{"compound": "Os3Th4", "space_group": "I-43d", "method": "PBEsol, quasi-harmonic to first order, at constant pressure, with the electrons' part, if any", "constant-pressure heat capacity at 300 K calculated with PBEsol [J/(mol K)]": 176.4}
{"compound": "AgTe3TiTl", "space_group": "P21/m", "method": "a learned potential, harmonic, at constant volume, on a structure that the potential relaxed and DFT didn't", "MLIP harmonic CV(298 K) [J/(mol K)]": 145.2}
{"compound": "LiNiO2 (lithium nickelate)", "space_group": "C2/m", "method": "harmonic phonons (r2SCAN+U, with PBEsol+U's Born charges)", "ω_upper/ω_lower of the lowest-lying phonon gap (r2SCAN+U, 1 if none)": 1, "zero-point vibrational energy (ZPVE) calculated with r2SCAN+U [meV per atom]": 71.2, "phonon entropy at 298 K calculated with r²SCAN+U [J/(mol K)]": 60.4, "CV at 298 K (harmonic, r²SCAN+U) [J/(mol K)]": 74.8}
{"compound": "Heusler GaNi2Sc", "method": "PBEsol, quasi-harmonic to first order, at constant pressure", "constant-pressure heat capacity at 300 K calculated with PBEsol [J/(mol K)]": 98.0}
{"compound": "BaMg2P2", "space_group": "I4/mmm", "system": "element: Ba", "method": "r2SCAN, harmonic, at constant volume", "lattice specific heat at 298 K in the harmonic approximation (r2SCAN) [J/(mol K)]": 112.5}
{"compound": "CsCl-type MgPd", "space_group": "Pm-3m", "method": "GGA-PBEsol", "orientation-averaged linear thermal expansion coefficient αL(300 K) [ppm/K]": 14.80, "Grüneisen constant γ at 300 K": 1.880, "Cp at 300 K [J/(mol K)]": 47.92, "entropy S at T = 298.15 K [J/(mol K)]": 64.36}
{"compound": "L12 scandium trialuminide (ScAl3)", "method": "PBEsol, quasi-harmonic to first order, at constant pressure", "constant-pressure heat capacity at 300 K calculated with PBEsol [J/(mol K)]": 91.6}
{"compound": "half-Heusler TiIrSb", "space_group": "F-43m", "system": "element: Sb", "method": "PBEsol, harmonic, at constant volume", "vibrational heat capacity at 298 K from PBEsol harmonic phonon calculations [J/(mol K)]": 69.6}
{"compound": "AgLi3", "space_group": "Pm-3m", "method": "GGA-PBEsol", "orientation-averaged linear thermal expansion coefficient αL(300 K) [ppm/K]": 34.51, "Grüneisen constant γ at 300 K": 1.246, "Cp at 300 K [J/(mol K)]": 93.16, "entropy S at T = 298.15 K [J/(mol K)]": 117.28}
{"compound": "rock-salt barium monoxide (BaO)", "expt.": "linear thermal expansion coefficient 17.8 10⁻⁶/K (B1, 293 to 1148 K), Grüneisen parameter 1.631 (rock salt, 298 K), heat capacity 47.78 J/(mol K), standard entropy 70.45 J/(mol K) (298 K)", "method": "GGA-PBE", "orientation-averaged linear thermal expansion coefficient αL(300 K) [ppm/K]": 18.48, "Grüneisen constant γ at 300 K": 2.132, "Cp at 300 K [J/(mol K)]": 48.88, "entropy S at T = 298.15 K [J/(mol K)]": 74.94}
{"compound": "InTe (indium monotelluride)", "space_group": "Fm-3m", "system": "at 6 GPa", "expt.": "InTe (I4/mcm) at ambient pressure: heat capacity 50.68 J/(mol K) (298.15 K, adiabatic calorimetry), standard entropy 105.7 J/(mol K) (298 K)", "method": "PET-OMAD-S (machine-learned potential)", "orientation-averaged linear thermal expansion coefficient αL(300 K) [ppm/K]": 12.45, "Grüneisen constant γ at 300 K": 1.895, "Cp at 300 K [J/(mol K)]": 49.84, "entropy S at T = 298.15 K [J/(mol K)]": 90.72}
{"compound": "Na2MgF4", "space_group": "Pbam", "method": "PET-MAD corrected by r2SCAN, by thermodynamic integration", "melting point [K]": 959, "heat of fusion by a potential corrected by DFT [kJ/mol]": 74.2, "volume change on melting (DFT-corrected potential) [%]": 11.7}
{"compound": "inverse perovskite CInSc3", "method": "PET-OMAD-S (machine-learned potential)", "lowest ω_opt(Γ) (< 0 if imaginary) [cm^-1]": 138.2, "orientation-averaged linear thermal expansion coefficient αL(300 K) [ppm/K]": 7.657, "Grüneisen constant γ at 300 K": 1.151, "Cp at 300 K [J/(mol K)]": 109.95, "entropy S at T = 298.15 K [J/(mol K)]": 133.00}
{"compound": "CaZr4P5", "space_group": "I4/m", "method": "a learned potential, quasi-harmonic to first order, at constant pressure, on a structure that the potential relaxed and DFT didn't", "heat capacity at constant pressure at 300 K by a learned potential [J/(mol K)]": 224}
{"compound": "LiICl4 (lithium tetrachloroiodate)", "space_group": "P-1", "method": "r2SCAN+D4, harmonic, at constant volume", "lattice specific heat at 298 K in the harmonic approximation (r2SCAN) [J/(mol K)]": 141.0}
{"compound": "VPd2", "space_group": "Immm", "method": "PET-OMAD-S (machine-learned potential)", "lowest ω_opt(Γ) (< 0 if imaginary) [cm^-1]": 138.1, "orientation-averaged linear thermal expansion coefficient αL(300 K) [ppm/K]": 9.552, "Grüneisen constant γ at 300 K": 2.161, "Cp at 300 K [J/(mol K)]": 71.58, "entropy S at T = 298.15 K [J/(mol K)]": 93.60}
{"compound": "ZnAl2S4", "space_group": "I-42m", "method": "r2SCAN, quasi-harmonic to first order, at constant pressure", "CP (r²SCAN, T = 300 K) [J/(mol K)]": 149.8}
{"compound": "AlO6SbSr2", "space_group": "I4/m", "system": "element: Sb", "method": "r2SCAN, harmonic", "upper bound over lower bound of the lowest forbidden phonon frequency range (DFT-r2SCAN, 1 if there is none)": 1.02, "zero-point energy (r2SCAN) [meV per atom]": 64.8, "vibrational contribution to the entropy at 298 K using the r²SCAN functional [J/(mol K)]": 200, "antimony phonon band centre ωav (r2SCAN) [cm^-1]": 262, "average force constant of the Sb atoms from the r2SCAN meta-GGA [N/m]": 650}
{"compound": "Bi4K", "space_group": "F-43m", "system": "element: K", "method": "a learned potential, harmonic, at constant volume, on a structure that the potential relaxed and DFT didn't", "MLIP harmonic CV(298 K) [J/(mol K)]": 123.5}
{"compound": "K2O6SbTa", "space_group": "Fm-3m", "system": "element: Sb", "method": "r2SCAN, harmonic", "upper bound over lower bound of the lowest forbidden phonon frequency range (DFT-r2SCAN, 1 if there is none)": 1.17, "zero-point energy (r2SCAN) [meV per atom]": 63.4, "vibrational contribution to the entropy at 298 K using the r²SCAN functional [J/(mol K)]": 196, "antimony phonon band centre ωav (r2SCAN) [cm^-1]": 251, "average force constant of the Sb atoms from the r2SCAN meta-GGA [N/m]": 544, "one-dimensional root-mean-square displacement of antimony at 0 K from r2SCAN [Å]": 0.026}
{"compound": "AuCu3-type TbTl3", "method": "PBEsol, quasi-harmonic to first order, at constant pressure, with the electrons' part, if any", "constant-pressure heat capacity at 300 K calculated with PBEsol [J/(mol K)]": 104.0}
{"compound": "ScSnZr2", "space_group": "Cmcm", "method": "PBEsol, quasi-harmonic to first order, at constant pressure, with the electrons' part, if any", "constant-pressure heat capacity at 300 K calculated with PBEsol [J/(mol K)]": 99.6}
{"compound": "hcp magnesium metal (Mg)", "system": "at 1 GPa", "expt.": "Mg (P63/mmc) at ambient pressure: linear thermal expansion coefficient 24.8 10⁻⁶/K (standard conditions), Grüneisen parameter 1.42, heat capacity 24.89 J/(mol K) (near room temperature), standard entropy 33 J/(mol K) (298 K); Mg (hcp, P63/mmc) at ambient pressure: linear thermal expansion coefficient 25.6 10⁻⁶/K (single crystal, in the basal plane, 293 to 373 K)", "method": "GGA-PBEsol", "lowest ω_opt(Γ) (< 0 if imaginary) [cm^-1]": 130.4, "orientation-averaged linear thermal expansion coefficient αL(300 K) [ppm/K]": 21.02, "α⊥c(300 K) [ppm/K]": 19.04, "Grüneisen constant γ at 300 K": 1.478, "Cp at 300 K [J/(mol K)]": 24.30, "entropy S at T = 298.15 K [J/(mol K)]": 30.64}
{"compound": "B2 AlIr", "space_group": "Pm-3m", "method": "DFT-LDA", "orientation-averaged linear thermal expansion coefficient αL(300 K) [ppm/K]": 7.549, "Grüneisen constant γ at 300 K": 2.097, "Cp at 300 K [J/(mol K)]": 45.34, "entropy S at T = 298.15 K [J/(mol K)]": 54.12}